## W2AgRh [Pmm2]
HSE06 hybrid DFT results
mean density of states in a window of roughly ±0.2 eV centred on EF: 0.486 states/eV per atom
average Fermi velocity: 5.333 10⁵ m/s
GH: 98.17 GPa
VRH Young's modulus: 262.2 GPa
polycrystalline Poisson's ratio ν (Hill average): 0.336
isotropic aggregate VP: 5.008 km/s

## Pt5PdGe2Si (010) surface [Amm2], film thickness 22.8 Å
HSE06 hybrid DFT results
mean density of states in a window of roughly ±0.2 eV centred on EF: 0.173 states/eV per atom

## Co3Ni [P6_3/mmc], uniaxial ε_[1-100] = -2.4%, ε⊥ = 0
DFT (PBEsol) results
mean density of states in a window of roughly ±0.2 eV centred on EF: 0.662 states/eV per atom
spin polarization P close to the Fermi level: -53.69 %
maximum spin magnetic moment on a single atom: 1.605 μ_B
E_strain: 8.374 meV atom⁻¹
σ_uniaxial (tensile > 0): -11.14 GPa

## Au4Sn2Bi3 (001) surface [C2/m], film thickness 8.1 Å
optB88-vdW results
remark: doubtful
mean density of states in a window of roughly ±0.2 eV centred on EF: 0.423 states/eV per atom

## Au8Al [C2/m]
r2SCAN meta-GGA results
remark: doubtful
mean density of states in a window of roughly ±0.2 eV centred on EF: 0.297 states/eV per atom

## hexagonal close-packed Ni
r2SCAN meta-GGA results
mean density of states in a window of roughly ±0.2 eV centred on EF: 1.495 states/eV per atom
average Fermi velocity: 2.614 10⁵ m/s
spin polarization P close to the Fermi level: -80.26 %
maximum spin magnetic moment on a single atom: 0.729 μ_B
experiment: Ni (Fm-3m): ordered moment = 0.6 μB (for Ni, reduced to saturation at 0 K)

## Sr4ZnIn [P4/mmm], (110) surface, 5.6 Å film
HSE06 hybrid DFT results
mean density of states in a window of roughly ±0.2 eV centred on EF: 0.745 states/eV per atom

## RhPt2Pd8 (001) surface [C2/m], film thickness 5.9 Å
DFT (PBEsol) results
mean density of states in a window of roughly ±0.2 eV centred on EF: 2.093 states/eV per atom

## HfTaSeTe3 [Pm], +1% equibiaxial strain in (001)
r2SCAN+rVV10 results
mean density of states in a window of roughly ±0.2 eV centred on EF: 0.450 states/eV per atom
E_strain: 1.907 meV atom⁻¹
half-trace of the in-plane stress tensor (compression negative): 1.041 GPa

## MgYPdAg [F-43m]
HSE06 hybrid DFT results
mean density of states in a window of roughly ±0.2 eV centred on EF: 0.596 states/eV per atom
average Fermi velocity: 6.786 10⁵ m/s

## Cu6SnSb [Fm-3m], cell parameters taken from Rh6SnSb
PBEsol+SOC results
mean density of states in a window of roughly ±0.2 eV centred on EF: 0.303 states/eV per atom

## PtCu [Pm-3m]
HSE06 hybrid DFT results
mean density of states in a window of roughly ±0.2 eV centred on EF: 0.391 states/eV per atom
average Fermi velocity: 7.813 10⁵ m/s

## Hf5Bi4 [I4/m], (001) surface, 3.8 Å film
HSE06 hybrid DFT results
mean density of states in a window of roughly ±0.2 eV centred on EF: 0.778 states/eV per atom

## HgGaSSe [R3m]
MGGAC results
mean density of states in a window of roughly ±0.2 eV centred on EF: 0.584 states/eV per atom

## Cu2InAuSn2 [P-4m2]
HSE06 hybrid DFT results
mean density of states in a window of roughly ±0.2 eV centred on EF: 0.312 states/eV per atom

## MoAl5 [P-62m]
MS1 results
mean density of states in a window of roughly ±0.2 eV centred on EF: 0.559 states/eV per atom

## CuAl3 [P-3m1]
revTPSS results
mean density of states in a window of roughly ±0.2 eV centred on EF: 0.307 states/eV per atom
average Fermi velocity: 10.78 10⁵ m/s

## Rh5Ir [P4/mmm]
r2SCAN meta-GGA results
mean density of states in a window of roughly ±0.2 eV centred on EF: 1.165 states/eV per atom
free-carrier plasma energy averaged over all directions: 9.228 eV
in-plane Drude plasma frequency: 9.437 eV
free-carrier plasma energy in the c direction: 8.797 eV
direction-averaged ρλ: 3.800 10⁻¹⁶ Ω m²
(ρλ)_ab: 3.619 10⁻¹⁶ Ω m²

## Lu3TaN4 [Cmmm]
r2SCAN meta-GGA results
mean density of states in a window of roughly ±0.2 eV centred on EF: 0.205 states/eV per atom

## EuCu [P6_3/mmc]
PBEsol+SOC results
mean density of states in a window of roughly ±0.2 eV centred on EF: 2.221 states/eV per atom
maximum spin magnetic moment on a single atom: 6.579 μ_B
maximum absolute local orbital moment: 0.325 μ_B

## TaSi2C3 [I-4m2], (100) surface, 7.9 Å film
MS1 results
mean density of states in a window of roughly ±0.2 eV centred on EF: 0.420 states/eV per atom

## Zr2CSn MAX phase
MS1 results
mean density of states in a window of roughly ±0.2 eV centred on EF: 0.389 states/eV per atom

## YGe3 [Cmcm], +2% uniaxial strain parallel to [010]
optB86b-vdW results
mean density of states in a window of roughly ±0.2 eV centred on EF: 0.305 states/eV per atom

## PtZnIn [F-43m]
r2SCAN+SOC results
mean density of states in a window of roughly ±0.2 eV centred on EF: 0.388 states/eV per atom
average Fermi velocity: 10.30 10⁵ m/s

## Pd2B [C2/m], cell parameters taken from Ni2B
DFT (PBEsol) results
mean density of states in a window of roughly ±0.2 eV centred on EF: 0.231 states/eV per atom

## CaHfN2 [I4_1/amd], cell parameters taken from CaTiN2
DFT (PBEsol) results
mean density of states in a window of roughly ±0.2 eV centred on EF: 0.025 states/eV per atom

## Ca3PtAl3Sn2, (10-10) film, about 12 Å thick (on the ordered crystal's own axes), with Sr for the outermost Ca
DFT (PBEsol) results
mean density of states in a window of roughly ±0.2 eV centred on EF: 0.491 states/eV per atom

## In3B2AsSb4 [R3m]
DFT (PBEsol) results
mean density of states in a window of roughly ±0.2 eV centred on EF: 0.148 states/eV per atom
GH: 25.37 GPa
VRH Young's modulus: 66.13 GPa
elastic stiffness coefficient c11: 84.07 GPa
elastic stiffness coefficient c12: 33.86 GPa
elastic stiffness coefficient c13: 38.28 GPa

## Sc4Ir3 [R-3m], uniaxial ε_[11-20] = +1%, ε⊥ = 0
HSE06 hybrid DFT results
mean density of states in a window of roughly ±0.2 eV centred on EF: 0.555 states/eV per atom
E_strain: 1.197 meV atom⁻¹
σ_uniaxial (tensile > 0): 1.990 GPa

## Mg2Sc6N [Fm-3m]
MS1 results
mean density of states in a window of roughly ±0.2 eV centred on EF: 0.847 states/eV per atom

## VRh [P4/mmm], +1% uniaxial strain along [100]
HSE06 hybrid DFT results
mean density of states in a window of roughly ±0.2 eV centred on EF: 0.784 states/eV per atom
average Fermi velocity: 5.894 10⁵ m/s
E_strain: 1.556 meV atom⁻¹
σ_uniaxial (tensile > 0): 3.498 GPa

## LuLi4 [I4/m]
BEEF-vdW results
mean density of states in a window of roughly ±0.2 eV centred on EF: 0.631 states/eV per atom